Calculated properties

crystal; space group; case; theory; volume [Å³ per atom]; observed
tetragonal Co4LaCaB4; P4/mmm; -; r2SCAN+rVV10; 13; -
zinc-blende SiGe; F-43m; at a pressure of 1 GPa; GFN1-xTB (tight binding); 23; -
orthorhombic AlIr2Y6; Immm; -; DFT (r2SCAN); 26; -
hexagonal CdXe3; P63/mmc; -; r2SCAN+rVV10; 54; -
orthorhombic NiDyC2; Amm2; -; DFT (PBE); 12; volume 12.00 Å³/atom (diffraction)
demicheleite-(I) (BiSI); Pnma; -; DFT (PBEsol); 30; volume 29.62 Å³/atom (diffraction)
tetragonal magnesium tin nitride; I-42d; -; DFT (r2SCAN); 14; -
monoclinic CuNa2F4; P21/c; -; DFT (r2SCAN); 12; volume 12.26 Å³/atom (diffraction)